[r2SCAN with HSE06 band edges] cubic AgIn5S8, S interstitial (S_i): unpaired electron count at charge +3 = 1, unpaired electron count at charge +2 = 0.00, unpaired electron count at charge +1 = 1, unpaired electron count at charge 0 = 0.00
[r2SCAN+rVV10] C24H22CuN4O10S2 (space group #2): E_hull = 217 meV/atom, cohesive energy = 5.02 eV per atom, D_calc = 1.82 g/cm³
[r2SCAN with HSE06 band edges] La3ZnAlS7 (space group #173), Zn-site In (In_Zn) (remark: further charges may be stable): ZPL for capture of a valence-band hole (initial charge state 0) = 2.23 eV, reorganisation energy λ for hole capture by a centre of charge 0 = 0.62 eV, mean phonon energy ħω for hole capture at q = 0 = 27 meV, lower bound on the Huang–Rhys factor S for hole capture in charge state 0 = 23.1, classical hole capture barrier (q = 0) = 1.03 eV, photoluminescence peak energy for radiative recombination of a valence-band hole with the defect in charge state 0 = 1.60 eV
[PBEsol] thortveitite-type scandium disilicate: shear modulus (VRH average) = 72.49 GPa, Hill Young's modulus EH = 190.0 GPa, frequency of the highest optical mode at Γ in the computed cell = 1136 1/cm, ν_VRH = 0.311, longitudinal wave velocity of the polycrystalline aggregate = 8.828 km s⁻¹, polycrystalline transverse sound velocity = 4.626 km s⁻¹; vs lab value: Young's modulus 229 GPa (beta (type C), ceramic, 300 K, nanoindentation)